Simulation summary

Within hybrid DFT (HSE06), delafossite AgScO2 (R-3m, No. 166) is found to have a static dielectric constant ε0 of 11.4.
ordered Na0.375Li0.625F (F222, No. 22) was studied in DFT (PBEsol), where its calculated band-gap energy equals 7.37 eV.
Within DFT (PBE), Mn3BeAlSi4 (Fdd2) is found to have a magnetic moment of 0.00 μB/atom.
HfAu2 (I4/mmm, No. 139) was studied in DFT (r2SCAN), where its formation energy per atom equals -0.60 eV/atom.
BePdS2 (P42/mmc, No. 131) was studied in hybrid DFT (HSE06), where its magnetic moment equals 0.00 μB/atom.
Within hybrid DFT (HSE06), PbCdF6 (R-3) is found to have a calculated band-gap energy of 4.28 eV.
Mg2VO3 (C2/m, No. 12) was studied in r2SCAN+U, where its energy relative to the most stable decomposition products equals 4 meV per atom.
Within r2SCAN+rVV10, α-BeCl2 (Ibam) is found to have an interchain binding energy of 85 meV/Å and a binding energy per unit chain length with the dispersion term omitted of 21 meV/Å.
CaTaF7 (P21/m) was studied in hybrid DFT (HSE06), where its calculated Eg^dir equals 6.28 eV, its D_calc equals 4.01 g/cm³ and its energy relative to the most stable decomposition products equals 10 meV per atom.
Within PBEsol+U+V, Cs7Fe2F11 (Cmmm, No. 65) (element: Fe) is found to have an average U value from linear response theory of 6.55 eV, an average intersite interaction V with the ligands from linear-response theory of 1.09 eV and a d character of the VBM (PBEsol+U+V) of 75 %.
Within DFT (PBEsol), MoAg (P4/nmm, No. 129) is found to have a DOS near EF (about ±0.2 eV) of 0.752 states/eV per atom, a ⟨vF⟩ of 4.070 10⁵ m/s, an intraband plasma frequency ωp (isotropic average) of 5.360 eV, a Drude plasma frequency for light polarized in the basal plane of 5.468 eV, a free-carrier plasma energy in the c direction of 5.138 eV and a mean ρ0 × λ over crystal directions of 9.267 10⁻¹⁶ Ω m².
Within DFT (r2SCAN), sudburyite (PdSb) is found to have a mean ρ0 × λ over crystal directions of 10.28 10⁻¹⁶ Ω m², a basal-plane ρλ of 10.36 10⁻¹⁶ Ω m², a product of resistivity and electron mean free path along the c direction of 10.12 10⁻¹⁶ Ω m², a VRH Poisson's ratio of 0.363, a speed of sound (longitudinal, polycrystalline) of 4.198 km/s and a vt (polycrystal) of 1.948 km/s.
AgSnCl3 (R3c, No. 161) was studied in hybrid DFT (HSE06), where its calculated Eg^dir equals 4.28 eV.
TlCl (P63/mmc, No. 194) was studied in r2SCAN+rVV10, where its D_calc equals 6.25 g/cm³, its energy relative to the most stable decomposition products equals 49 meV per atom and its cohesive energy of the solid equals 3.00 eV/atom. In experiments on TlCl (Pm-3m), the density is 7.018 g/cm³ (298 K) and the cohesive energy is 121.7 kcal/mol.
Within r2SCAN+rVV10, As2Te2IBr (P3m1, No. 156) is found to have a formation energy per atom of -0.18 eV/atom.
L12 VIr3 was studied in DFT (PBEsol), where its lowest zone-center optical phonon frequency (negative if imaginary) equals 123.6 cm⁻¹.
Within r2SCAN+U, Y2FeAlO6 (P21/c, No. 14) is found to have a mean atomic volume of 10.8 Å³/atom.
Within DFT (r2SCAN), VOs8Al5B4 (P4/mmm, No. 123) is found to have a D_calc of 13.50 g/cm³, a cohesive energy of the solid of 6.64 eV/atom and a DOS at EF of 0.267 per eV per atom.
Sr2ScOsO6 (I4/m, No. 87) was studied in DFT (r2SCAN), where its D_calc equals 6.59 g/cm³, its energy relative to the most stable decomposition products equals -100 meV per atom and its cohesive energy of the solid equals 6.07 eV/atom.
Within DFT-LDA, rock-salt CaO (Fm-3m, No. 225) is found to have a mean atomic volume of 13.1 Å³/atom. Experiment gives it a volume of 13.92 Å³/atom (298 K, diffraction).
Ti3Cd4C2 (R-3m, No. 166) (without spin polarization) was studied in DFT (r2SCAN), where its bulk modulus B0 equals 106 GPa.
Within DFT (r2SCAN), Tb2O3 (R-3c, No. 167) is found to have a formation energy per atom of -3.83 eV/atom. Measurements on Tb2O3 (Ia-3) find a formation enthalpy of -1830.1 kJ/mol, or -3.7935 eV/atom.
corundum-type In2O3 (under biaxial strain of -1% in the (0001) plane) was studied in DFT (PBE) (remark: doubtful), where its static dielectric constant ε0 equals 13.2.
Within DFT (r2SCAN), CsPO3 (P21/c, No. 14) is found to have a D_calc of 3.77 g/cm³ and a cohesive energy of the solid of 4.97 eV/atom.
Within DFT (r2SCAN), simmonsite (Na2LiAlF6) is found to have a magnetic moment of 0.00 μB/atom.
hcp Mg (P63/mmc, No. 194) was studied in DFT (r2SCAN), where its bulk resistivity at room temperature equals 4.1 μΩ cm. In experiments on Mg (P63/mmc), the resistivity is 4.46 μΩ cm (298 K, 99.80% pure).
Ba2La2Mn4O11 (Pmmm) (double counting: following, kelvin: 600) was studied in PBEsol+DMFT at 600 K, paramagnetic, where its Eg (DMFT, paramagnetic) equals 0.5 eV, its largest long-time local moment (z component, paramagnetic DMFT) equals 3.8 μ_B and its largest DMFT instantaneous local moment m_inst along the spin quantisation axis equals 3.95 μ_B.
BeSi2As2 (I41/amd, No. 141) was studied in PET-OMat, Reuss's bound at 300 K (on a structure that the potential relaxed and DFT didn't), where its MLFF Reuss bound on the bulk modulus at T = 300 K equals 74 GPa.
Within r2SCAN+U, LiNiO2 (P2/c, No. 13) is found to have a largest atom-resolved magnetic moment of 1.67 μ_B, a magnetization of 0.00 T and a magnetic energy difference ΔE = E_other − EFM (lowest-energy other order) of -4 meV per magnetic atom.
NbMoN2 (Pmm2, No. 25) was studied in DFT (PBEsol), where its mean atomic volume equals 10.3 Å³/atom.
SnSi3C2Ge2 (Cm, No. 8) (under biaxial strain of +0.5% in the (001) plane) was studied in DFT-LDA, where its DOS near EF (about ±0.2 eV) equals 0.055 states/eV per atom.
Within DFT (r2SCAN), Pt2In3 (P-3m1, No. 164) is found to have a DOS near EF (about ±0.2 eV) of 0.206 states/eV per atom, an intraband plasma frequency ωp (isotropic average) of 5.407 eV, a Drude plasma frequency for light polarized in the basal plane of 5.897 eV, a free-carrier plasma energy in the c direction of 4.259 eV, a mean ρ0 × λ over crystal directions of 18.49 10⁻¹⁶ Ω m² and a basal-plane ρλ of 15.79 10⁻¹⁶ Ω m².